Calculated properties

InAlS2 in Pnma
functional: LDA
ΔEf: -0.81 eV/atom

Cd4GeS5 in I4/mmm
functional: r2SCAN+SOC
ΔEf: -0.62 eV/atom

MgCrSi in P4/nmm
functional: r2SCAN
ΔEf: -0.14 eV/atom

orthorhombic K2SO4
functional: revPBE+D3
ΔEf: -1.92 eV/atom
lab value: formation enthalpy = -342.66 kcal/mol (II, 298 K)

Os3Rh in P-6m2
functional: r2SCAN
ΔEf: 0.01 eV/atom

NaCaB5O6(OH)6·5H2O in P-1
functional: vdW-DF2
ΔEf: -1.69 eV/atom

In3CrO6 in Ia-3
functional: r2SCAN
ΔEf: -1.96 eV/atom

MgZrIrIn in F-43m
functional: SCAN
ΔEf: -0.67 eV/atom

C14 GdRu2
functional: vdW-DF-cx
ΔEf: -0.24 eV/atom
lab value: formation enthalpy = -65.1 kJ/mol (powder, direct synthesis calorimetry)

CoIn2S4 in I-4
functional: vdW-DF2
remark: doubtful: it includes the strain energy of another functional's geometry
ΔEf: -0.61 eV/atom

Au3BiSe4 in C2/m
functional: r2SCAN
ΔEf: -0.11 eV/atom

Ti3Ir2RhIn3 in P-62m
functional: rMS-RPBEl
remark: doubtful: it includes the strain energy of another functional's geometry
ΔEf: -0.55 eV/atom

Ba4SrSn5O15 in P4/mmm
functional: r2SCAN
ΔEf: -2.46 eV/atom

Sn3GeSe4 in R3m
functional: r2SCAN
ΔEf: -0.35 eV/atom

ψ-Au3In2
functional: r2SCAN
ΔEf: -0.22 eV/atom

CaMg8Cu4 in I4/mmm
functional: r2SCAN
ΔEf: -0.06 eV/atom